compound, space group, case, theory, smallest direct energy gap from single-shot GW with r²SCAN orbitals and eigenvalues [eV], "E_g,dir − E_g (G0W0 on r2SCAN) [eV]", lab value
hexagonal perovskite Ba₅Nb₄O₁₅, -, start: r²SCAN, G₀W₀@r2SCAN, 4.52, 0.01, "smallest direct gap 3.9 eV (powder, diffuse reflectance)"
Cd2 Hg2 Te5 Zn1, C2, start: r²SCAN, G₀W₀@r2SCAN, 1.08, 0.00, -
S1 Sb2 Se2, R3̄m, start: r²SCAN, G₀W₀@r2SCAN, 0.58, 0.00, "S1 Sb2 Se2 (alloy, Pnma): band gap 1.25 eV (nanostructure, optical absorption)"
Rb3Li4Mg4H5F10, Cmmm, start: r²SCAN, G₀W₀@r2SCAN, 9.62, 0.00, -
Nb2 O7 Sn2, C2/m, start: r²SCAN, G₀W₀@r2SCAN, 3.36, 0.22, -
MgHfN2, R-3m, start: r²SCAN, G₀W₀@r2SCAN, 3.57, 1.23, -
O8 Sn1 Te3, Ia3̄, start: r²SCAN, G₀W₀@r2SCAN, 5.49, 0.00, -
zinc-blende ZnS, F4̄3m, -, G₀W₀@r2SCAN, 3.73, 0.00, band gap 3.6 eV (sphalerite)